DFT results

With r2SCAN+U+rVV10, we obtain for CsCrI3 (Pbcn) an atomic volume of 39.1 A^3/atom.
Calculations on rhombohedral HgAl4As4S (No. 160) with hybrid DFT (HSE06) yield an atomic volume of 23.4 A^3/atom.
With DFT (r2SCAN), we obtain for orthorhombic Sc2Ag4Zn5 (No. 69) an atomic volume of 18.0 A^3/atom.
Calculations on orthorhombic CuGa2AsSeS (No. 20) with HISS yield an atomic volume of 21.0 A^3/atom.
With MS0, we obtain for monoclinic ScSO (No. 8) an atomic volume of 15.7 A^3/atom.
With r2SCAN+rVV10, we obtain for triclinic Ag8GeTe6 (No. 1) an atomic volume of 25.6 A^3/atom.
Calculations on Sc4S (Cmce) with DFT (r2SCAN) yield an atomic volume of 23.3 A^3/atom.
Calculations on BaMg5Au2 (Immm) with DFT (r2SCAN) yield an atomic volume of 24.8 A^3/atom.
With vdW-DF-cx, we obtain for hexagonal BiSeI (No. 186) an atomic volume of 34.1 A^3/atom. When BiSeI (Pnma) is measured, the volume is 32.34 Å³/atom (293 K, diffraction).
With DFT (r2SCAN), we obtain for rocksalt CdO (+0.8% biaxial strain in the (001) plane) an atomic volume of 13.3 A^3/atom. When unstrained CdO (Fm-3m) is measured, the volume is 12.94 Å³/atom (diffraction).
Calculations on tetragonal Sr4ScV3O12 (No. 139) with r2SCAN+U yield an atomic volume of 11.8 A^3/atom.
Calculations on hexagonal FeIn2AlO6 (No. 187) with r2SCAN+U yield an atomic volume of 11.3 A^3/atom.
With DFT (r2SCAN), we obtain for orthorhombic La4Ni3Rh (No. 25) an atomic volume of 23.0 A^3/atom.
With DFT (PBEsol), we obtain for cubic TaGaF3 (No. 221) an atomic volume of 14.7 A^3/atom.
With DFT (PBEsol), we obtain for scheelite-type ZrSiO4 (at 8 GPa) an atomic volume of 9.5 A^3/atom. Experimentally, ZrSiO4 (I41/a) at ambient pressure has a volume of 9.81 Å³/atom (diffraction).
Calculations on orthorhombic GaTaO4 (No. 65) (+1% uniaxial strain along [100]) with DFT (PBEsol) yield an atomic volume of 11.0 A^3/atom.
Calculations on monoclinic Na3Np2PuS6 (No. 12) with DFT (r2SCAN) yield an atomic volume of 24.0 A^3/atom.
Calculations on monoclinic Ca4NiZn (No. 15) with DFT (r2SCAN) yield an atomic volume of 29.3 A^3/atom.
With PET-OMat-S (machine-learned potential), we obtain for tetragonal RhPd3Zn4 (No. 123) an atomic volume of 14.2 A^3/atom.
With r2SCAN+rVV10, we obtain for orthorhombic FeC4O4 (No. 72) an atomic volume of 13.7 A^3/atom.
With DFT (r2SCAN), we obtain for cubic Mn2CoSn (No. 216) an atomic volume of 14.9 A^3/atom.
With r2SCAN+rVV10, we obtain for rhombohedral La2TeI2 (No. 166) an atomic volume of 38.6 A^3/atom.
With DFT (r2SCAN), we obtain for hexagonal HfZr5C6 (No. 191) an atomic volume of 13.6 A^3/atom.
With DFT (r2SCAN), we obtain for tetragonal CaAl2Si2 (No. 139) an atomic volume of 18.9 A^3/atom. In the lab, CaAl2Si2 (P-3m1) shows a volume of 21.11 Å³/atom (diffraction).